With r2SCAN+rVV10, we obtain for fcc Cu(100) on rhombohedral BaSiF₆(101̄0) (remark: this method failed a lab check: work of separation) an ideal work of separation of 0.344 J m⁻². With r2SCAN with HSE06 band edges, we obtain for N on O's site in BaSr2GaO4F [I4/mcm] a zero-phonon line for electron capture in charge state 0 of 3.06 eV, an E_rel (e⁻ capture at q = 0) of 0.99 eV, an average vibrational quantum for electron capture by a centre of charge 0 of 46 meV, a S (Huang–Rhys, lower bound) for e⁻ capture at q = 0 of 21.4 and an emission maximum assuming radiative electron capture by a center of charge 0 of 2.07 eV. With r2SCAN+rVV10, we obtain for beta-gallium monoselenide (at 600 kelvin) a κL ∥ a (within one 100 nm grain) of 6.9 W/(m K), a lattice thermal conductivity κL of an individual 100 nm crystallite along the b axis of 6.9 W/(m K) and a lattice thermal conductivity κL of an individual 100 nm crystallite along the c axis of 0.51 W/(m K). Calculations on the 119Sn Mössbauer spectrum of Cs3NaSn4 [Cmcm] with r2SCAN yield an average isomer shift relative to CaSnO₃ or SnO₂ of 2.33 mm/s. With HSE06, we obtain for I-42d CuGaS2(103) on I-42d CuBSe2(103) (remark: not checked against measurements) a valence band step from the substrate to the film of -0.52 eV and a conduction band step from the substrate to the film of -0.67 eV. Calculations on F in an interstitial position in glassy O₀.₆₆₆₇Si₀.₃₃₃₃ (site average) with HSE06 (remark: this method missed its lab check; a learned potential made the glass; HSE06 spreads holes too much in silica) yield a vertical (Franck–Condon) -1 → 0 transition level above the VBM of 0.91 eV and an Ec − E_vert(-1→0) of 6.59 eV. Calculations on cubic InSb(110) deposited on orthorhombic GeSe(100) with r2SCAN+rVV10 with HSE06 band edges yield a valence band step from the substrate to the film of 0.174 eV and a conduction band step from the substrate to the film of -1.07 eV. Calculations on BaSr₂MgSi₂O₈ [P3̄m1] (at 300 kelvin) with r2SCAN yield a size of cubic forces relative to harmonic forces in per cent for classical thermal motion of 14, a percent of heat-carrying phonon scattering due to four-phonon processes of 21 and a percent of lattice heat conduction due to interband phonon tunneling of 15. Calculations on NaCaLuH₆ [P6̄] ((0001)-plane biaxial strain: -1%) with HSE06+BSE (remark: doubtful) yield a lowest direct exciton binding energy of 0.488 eV, a first bright exciton energy EX of 4.255 eV and a refractive index at 589 nm including excitonic effects of 2.347. Calculations on BaLa₂CdO₅ [I4/mcm] with r2SCAN yield a modulus of the lanthanum nuclear quadrupole coupling e²Qq/h of 28.8 MHz, a highest-frequency La NQR line of 5.70 MHz, a principal component of the electric field gradient at the cadmium site of -12.3 ×10²¹ V/m² and a Cd-site field-gradient asymmetry parameter of 0.00. With r2SCAN+rVV10, we obtain for RbIrHCl6 [Pm] a ΔEf of -1.03 eV/atom. With r2SCAN, we obtain for Sr₂Pt₄AgAs₃ [P4̄m2] a spectral reflectance R(λ) at 450 nm of 40 %, a spectral reflectance R(λ) at 550 nm of 49 %, a spectral reflectance R(λ) at 633 nm of 47 % and a spectral reflectance R(λ) at 650 nm of 46 %. With r2SCAN+rVV10 with HSE06 band edges, we obtain for tetragonal Ni₃P(110) on top of pyrite-type PtAs₂(100) (remark: this method failed a lab check: a barrier's change between two metals on one substrate) an electron barrier height of 0.300 eV. Calculations on Ba₂RhAgIn₆ [P3̄m1] with r2SCAN yield a ħω_p of 3.80 eV, a Fermi-surface rms average of vF of 5.14 ×10⁵ m/s, a product of electrical resistivity ρ and carrier mean free path λ of 18.5 ×10⁻¹⁶ Ω m², a smallest principal plasma frequency of 3.17 eV, a plasma frequency along the direction where it is highest of 4.07 eV and a ρλ product along the best axis of 16.8 ×10⁻¹⁶ Ω m². Calculations on interstitial S in BaAl₄S₇ [Pmn2₁] (optimal growth conditions for forming the defect) with r2SCAN with HSE06 band edges yield a formation energy with the Fermi level at midgap of 1.45 eV. With r2SCAN, we obtain for HfSiO4 [I41/amd] (temperature: 300) a lattice thermal conductivity along [001] at 300 K obtained by solving the BTE with r2SCAN force constants of 22.23 W/(m K). In the lab, it shows a thermal conductivity of 11 W/(m K) (polycrystal, 295 K).